First-principles data

r²SCAN run on Al4Pt3Ca2Si (P-4m2, no. 115) finished: optical reflectivity R at 450 nm = 59 %, optical reflectivity R at 550 nm = 70 %, optical reflectivity R at 633 nm = 61 %, optical reflectivity R at 650 nm = 59 %
r2SCAN+rVV10 run on LaCsTe4 (P4/nbm, no. 125) finished: magnitude of the La quadrupole coupling constant = 10.0 MHz, highest ν_NQR(La) = 2.15 MHz, electric field gradient Vzz at Te = 73.8 ×10²¹ V/m², EFG asymmetry parameter η at the Te site = 0.13
r²SCAN run on ZnRh4Fe3 (R-3m, no. 166) finished: interband imaginary permittivity ε″ at 0.5 eV = 9.2, interband imaginary permittivity ε″ at 0.75 eV = 9.4, interband imaginary permittivity ε″ at 1 eV = 25, interband imaginary permittivity ε″ at 1.25 eV = 36, interband imaginary permittivity ε″ at 1.5 eV = 39, interband imaginary permittivity ε″ at 2 eV = 29
PBEsol run on Ti7O8N3 (C2/m, no. 12) finished: formation energy from the elements = -2.67 eV per atom
r²SCAN run on HfTa4Fe5 (P4/mmm) finished: bulk modulus K = 195 GPa
r²SCAN run on Ga2In3 (P4/mbm, no. 127) finished: bulk modulus K = 46 GPa
r²SCAN run on Pt6PdIr (P4/mmm, no. 123) finished: formation energy from the elements = 0.02 eV per atom
r2SCAN+rVV10 run on AlAgSe2 (P-4m2, no. 115), for T = 300 K finished: third-order force as a percentage of the second-order force for classical thermal displacements = 21, percentage of the inverse lifetime of heat-carrying phonons due to four-phonon collisions = 29, 100 × κC/(κP + κC) = 9
r2SCAN+rVV10 run on melt-quenched amorphous Ge–Te–Se (11 at.% Ge, 23 at.% Te and 66 at.% Se) (remark: a learned potential made the glass) finished: εs = 16.9
r²SCAN run on Ir2LaGeP (P4/nmm, no. 129) finished: Ir–P nearest-neighbor distance = 2.32 Å, Ir–Ge nearest-neighbor distance = 2.52 Å, La–Ir nearest-neighbor distance = 3.16 Å
r2SCAN+rVV10 run on C20H20CoN6O10 (P-1) finished: m*_DOS (electrons) = 8.2 m₀, effective density of states at the conduction band edge at room temperature = 5.9e+20 cm^-3, energy difference from the first conduction band to the next with the same spin = 0.02 eV, energy separation to the opposite-spin conduction band minimum = 0.00 eV, m*_DOS,h = 11 m₀, valence band effective density of states Nv at room temperature = 9.4e+20 cm^-3
r2SCAN+rVV10 run on Fm-3m Cu(111) on Fm-3m SrCl2(111) (remark: this method failed a lab check: work of separation) finished: work of separation = 0.439 J m-2
r2SCAN with HSE06 band edges run on BaZnCO3F2 (P63/m, no. 176), Cl-on-O substitution (Cl(O)), under the most favorable growth conditions for the defect (remark: further charges may be stable) finished: energy of formation for net charge 0 with the electron chemical potential at the VBM = 4.59 eV, energy of formation for net charge -1 with the electron chemical potential at the VBM = 9.11 eV
r2SCAN+U run on Mn2YCaO6 (Pmn21, no. 31) finished: stiffness coefficient c44 = 53.7 GPa, stiffness coefficient c55 = 95.0 GPa, stiffness coefficient c66 = 116 GPa
r2SCAN+rVV10 run on amorphous Zr50Bi30Ti20 oxide (remark: a learned potential made the glass; this method failed its lab check; its conductivities tend to be low) finished: thermal conductivity (Allen-Feldman, 600 K) = 0.895 W/mK
r2SCAN + spin-orbit coupling run on MgBi2Ba3O9 (P-3m1, no. 164), hole carriers (remark: The undoped crystal's own electrons and holes change the coefficient by 10 μV/K or more up to 10²¹ per cm³ at 300 K, up to 10²¹ at 600 K and up to 10²¹ at 900 K, and the second set's often at heavier doping and lower temperature too. Those values, of which some even have their sign reversed, hang on the overlap, and on giving electrons and holes the same relaxation time. r2SCAN can close a real gap. HSE06 gives these bands a gap of 0.74 eV) finished: Seebeck coefficient S at room temperature and doping concentration 1e+18 cm⁻³ = -23 μV/K, Seebeck coefficient S at room temperature and doping concentration 1e+19 cm⁻³ = -8 μV/K, Seebeck coefficient S at room temperature and doping concentration 1e+20 cm⁻³ = 107 μV/K, Seebeck coefficient S at room temperature and doping concentration 1e+21 cm⁻³ = 142 μV/K
r2SCAN+rVV10 run on Ti2Zr2LaBa3N8 (Cm, no. 8) finished: D_calc = 5.96 g cm⁻³, E_hull (compound itself excluded from the hull) = 69 meV atom⁻¹, atomisation energy per atom = 6.03 eV per atom, total density of states (TDOS) at EF = 0.26 per eV per atom
r2SCAN+rVV10 and r2SCAN run on vacancy-ordered double perovskite Rb2PdBr6 (Fm-3m) finished: dimensionless Fröhlich coupling strength for electrons = 1.57, binding energy of the electron polaron = 18 meV, conduction-band polaron mass = 0.56 m₀, hole–LO-phonon Fröhlich coupling αh = 2.92, binding energy E_pol of a hole polaron = 34 meV, polaron effective mass mp* (holes) = 2.6 m₀
r2SCAN with HSE06 band edges run on bixbyite In2O3 (Ia-3, no. 206), Na-on-In substitution (Na(In)), Wyckoff position 24d at (0.28, 0, 0.25) (remark: further charges may be stable) finished: unpaired electron number in the q = 0 state = 0.00, unpaired electron number in the q = -1 state = 1, unpaired electron number in the q = -2 state = 0.00
r2SCAN+rVV10 run on C7H8N4 (P21212) finished: V/N = 8.9 Å^3/atom; vs lab value: volume = 9.73 Å³/atom (293 K, diffraction)
r²SCAN run on Al3Sc5La (P63/mcm, no. 193) finished: electric field gradient Vzz at La = 18.0 ×10²¹ V/m², EFG asymmetry parameter η at the La site = 0.00, magnitude of the La quadrupole coupling constant = 89.9 MHz, highest ν_NQR(La) = 19.3 MHz, electric field gradient Vzz at Al = 0.72 ×10²¹ V/m², EFG asymmetry parameter η at the Al site = 0.97
HSE06 run on D024 Pt3Ti, Bi-on-Ti substitution (Bi(Ti)) (site 2 of 2), 1 in every 12 substituted finished: DOS within ~0.4 eV of EF = 0.295 states/eV per atom
r²SCAN run on Al2Cu2Pt3 (R3m, no. 160) finished: DOS within ~0.4 eV of EF = 0.419 states/eV per atom
r²SCAN run on Ga4CaBaO8 (P-31m, no. 162) finished: stiffness coefficient c11 = 196 GPa, stiffness coefficient c12 = 106 GPa, stiffness coefficient c13 = 62.4 GPa, stiffness coefficient c33 = 156 GPa, stiffness coefficient c44 = 48.7 GPa, stiffness coefficient c15 = 4.9 GPa
BEEF-vdW run on InAuPdTi (F-43m, no. 216), at the lattice parameters of TiPdCuIn finished: DOS within ~0.2 eV of EF = 0.581 states/eV per atom, ⟨vF⟩ = 4.084 10⁵ m/s
r²SCAN run on MnGeN2 (Pna21), at 600 K finished: third-order force as a percentage of the second-order force for classical thermal displacements = 22, percentage of the inverse lifetime of heat-carrying phonons due to four-phonon collisions = 11, 100 × κC/(κP + κC) = 2
G0W0 from r2SCAN run on ZnNa2Br4 (Pnma, no. 62), start: r²SCAN finished: lowest direct Eg^QP (G0W0 from r2SCAN) = 6.66 eV, direct QP gap minus fundamental QP gap (G_0W_0 from r2SCAN) = 0.00 eV
HSE06 run on GaZn2AgSe4 (I-42m, no. 121), Ga vacancy (V(Ga)) (remark: further charges may be stable) finished: transition level ε(+/0) measured from the VBM = 0.74 eV, donor ionization energy (+/0) = 1.09 eV, transition level ε(−/2−) measured from the VBM = 1.16 eV
PBEsol run on Ag5Al, (11-20) film, about 9 Å thick ({110} on the underlying cubic axes), with Au for the outermost Ag (remark: doubtful: a label or description may not fit the structure that was computed) finished: distance from a substituent to the closest unsubstituted atom of the slab = 2.569 Å
PBEsol + spin-orbit coupling run on Li2PtIn (F-43m) finished: intrinsic resistivity at 300 K = 9.5 μΩ cm
r2SCAN+rVV10 run on melt-quenched amorphous SiBON (34 at.% Si, 1.8 at.% B, 51.4 at.% O and 12.8 at.% N) (remark: a learned potential made the glass; the cells have voids) finished: longitudinal acoustic (LA) sound velocity vLA = 6.55 km s⁻¹, transverse speed of sound = 3.92 km s⁻¹
r²SCAN run on MgRhGa (P31m), neutral Rh vacancy (next to 6 Ga and 3 Mg), 27-atom cell finished: mean outward relaxation of the nearest neighbours around the defect = -0.001 Å, greatest distance moved by any host atom = 0.087 Å